MgSn$_{2}$O$_{5}$ (space group Cmcm, orthorhombic) was studied in DFT (r2SCAN), where its Mg phonon band center equals 317 cm^-1, its Sn phonon band center equals 213 cm^-1 and its O phonon band center equals 453 cm^-1.
Within r²SCAN+rVV10, Cs$_{3}$Sb$_{2}$Br$_{9}$ (caesium antimony bromide) (space group P$\bar{3}$m1, trigonal) is found to have a Cs phonon band center of 42 cm^-1, a Sb phonon band center of 121 cm^-1 and a Br phonon band center of 82 cm^-1.
Sr$_{2}$ScMoO$_{6}$ (space group P2$_{1}$/c, monoclinic) was studied in r²SCAN+U, where its Sr phonon band center equals 125 cm^-1, its Sc phonon band center equals 297 cm^-1, its Mo phonon band center equals 262 cm^-1 and its O phonon band center equals 390 cm^-1.
Within DFT (r2SCAN), MnAuSn (space group F$\bar{4}$3m, cubic) is found to have a Mn phonon band center of 148 cm^-1, an Au phonon band center of 96 cm^-1 and a Sn phonon band center of 125 cm^-1.
Mg4In2N (space group I41/amd) was studied in DFT (r2SCAN), where its Mg phonon band center equals 223 cm^-1, its In phonon band center equals 105 cm^-1 and its N phonon band center equals 399 cm^-1.
Within DFT (r2SCAN), SnP$_{3}$ (tin triphosphide) (space group R$\bar{3}$m, rhombohedral) is found to have a Sn phonon band center of 107 cm^-1 and a P phonon band center of 269 cm^-1.
Within r²SCAN+U, Sr$_{3}$Mn$_{2}$TiO$_{9}$ (space group P$\bar{3}$m1, trigonal) is found to have a Sr phonon band center of 141 cm^-1, a Mn phonon band center of 331 cm^-1, a Ti phonon band center of 308 cm^-1 and an O phonon band center of 406 cm^-1.
SrLaCoFeO$_{6}$ (space group Cm, monoclinic) was studied in r²SCAN+U, where its Sr phonon band center equals 145 cm^-1, its La phonon band center equals 118 cm^-1, its Co phonon band center equals 325 cm^-1, its Fe phonon band center equals 268 cm^-1 and its O phonon band center equals 369 cm^-1.
Within DFT (r2SCAN), ZnCo$_{2}$Te$_{4}$ (space group Fd$\bar{3}$m, cubic) is found to have a Zn phonon band center of 137 cm^-1, a Co phonon band center of 221 cm^-1 and a Te phonon band center of 130 cm^-1.
Cr$_{2}$F$_{7}$ (space group Imma, orthorhombic) was studied in r²SCAN+U, where its Cr phonon band center equals 351 cm^-1 and its F phonon band center equals 329 cm^-1.
Within DFT (r2SCAN), Hf$_{3}$GaC (space group Cmcm, orthorhombic) is found to have a Hf phonon band center of 130 cm^-1, a Ga phonon band center of 167 cm^-1 and a C phonon band center of 552 cm^-1.
MoSeS (molybdenum sulfoselenide) (space group P$\bar{3}$m1, trigonal) was studied in r²SCAN+rVV10, where its Mo phonon band center equals 238 cm^-1, its Se phonon band center equals 193 cm^-1 and its S phonon band center equals 313 cm^-1.
Mo$_{9}$Se$_{11}$ (space group P6$_{3}$/m, hexagonal) was studied in DFT (r2SCAN), where its Mo phonon band center equals 190 cm^-1 and its Se phonon band center equals 154 cm^-1.
Within DFT (r2SCAN), SrFe2As2 (space group I4/mmm) is found to have a mean phonon frequency of 159 cm^-1, a Debye temperature from the mean phonon frequency of 304 K, a widest phononic band gap of 0 cm^-1, an E$_{ZPE}$ of 29.5 meV/atom and a heat capacity per unit mass at constant volume and 298 K of 0.337 J g⁻¹ K⁻¹. Experiment gives SrFe2As2 (I4/mmm) a Debye temperature of 245 K (in the distorted spin-density-wave phase, from the low-temperature heat capacity, on a single crystal).
Within r²SCAN+U, Mg3CoO4 (space group Cmmm) is found to have a Mg phonon band center of 344 cm^-1, a Co phonon band center of 220 cm^-1 and an O phonon band center of 435 cm^-1.
orthorhombic lanthanum orthochromite was studied in r²SCAN+U, where its La phonon band center equals 131 cm^-1, its Cr phonon band center equals 327 cm^-1 and its O phonon band center equals 413 cm^-1.
Pd$_{4}$S (tetrapalladium sulfide) (space group P$\bar{4}$2$_{1}$c, tetragonal) was studied in DFT (r2SCAN), where its Pd phonon band center equals 123 cm^-1 and its S phonon band center equals 252 cm^-1.